Simulation summary

crystal & space group & system & measured & method & remark & result \\
\hline
MgZnSe2 & R3m & - & - & GGA-PBE & - & frequency of the lowest Γ-point optical mode (negative values denote imaginary frequencies) 53.31 cm⁻¹ \\
(110)-oriented Ru2Pt2NiAl5 surface & P4mm & film thickness 8.7 Å & - & GGA-PBEsol & doubtful: it includes the strain energy of another functional's geometry & surface energy 1.95 J m-2 \\
La2InGa2 & Cmmm & - & - & r²SCAN & - & calculated VBM–CBM gap 0.00 eV \\
TaCrB3 & Cmcm & - & - & GGA-PBEsol & - & net spin moment 0.00 Bohr magnetons per atom \\
CaInSeBr3 & P3m1 & - & - & r²SCAN+rVV10 & or more & largest principal effective mass of holes 50 m_0 \\
Pr6Fe13Cu & I4/mcm & - & - & r²SCAN & 4f moments left out & maximum atomic magnetic moment μ_max 2.90 μB; saturation magnetic polarisation Js 0.97 T; abs((N_↑ − N_↓)/(N_↑ + N_↓)) at EF 35 %; magnetic energy difference ΔE = E_other − EFM (lowest-energy other order) 146 meV per magnetic atom \\
hcp Lu & - & +2% uniaxial deformation along [0001] & - & PET-OMAD-S (machine-learned potential) & - & frequency of the lowest Γ-point optical mode (negative values denote imaginary frequencies) 63.11 cm⁻¹ \\
CaMg2Sb2 & P-3m1 & - & volume = 28.51 Å³/atom (diffraction) & r²SCAN & - & V/N 28.5 Å3/atom \\
TiWVC & P63mc & - & - & PET-OMat-S (machine-learned potential) & - & frequency of the lowest Γ-point optical mode (negative values denote imaginary frequencies) -42.95 cm⁻¹ \\
InNbO3 & R-3 & - & - & r²SCAN+rVV10 & - & ΔHf -2.31 eV/atom \\
Ta6Ni8Os8Be7 & Fm-3m & - & - & r²SCAN & - & ΔHf -0.28 eV/atom \\
rock-salt NaBr & Fm-3m & - & bulk modulus = 19.4 GPa (single crystal, 298 K, from single-crystal elastic constants) & GGA-PBEsol & - & incompressibility 22 GPa \\
fluorite-type CoSi2 & - & - & - & GGA-PBEsol & - & λe-ph 0.377; electron MFP at 300 K 10.82 nm \\
orthoferrite YbFeO3 & Pnma & - & saturation moment per atom = 0.009 μB (orthoferrite, in a saturating field, weak ferromagnetic moment of canted antiferromagnet) & r²SCAN+U & the magnetic order is undecided & net spin moment 0.20 Bohr magnetons per atom \\
RuPd2 & P4/nmm & - & - & GGA-PBE & - & density ρ 11.75 g/cc; energy above the lowest-energy combination of other phases 29 meV/atom; crystal binding energy relative to isolated atoms 4.70 eV/atom; density of states at the Fermi energy 1.13 per eV per atom \\
BaPdAg & P213 & - & - & GGA-PBE & - & V/N 30.1 Å3/atom \\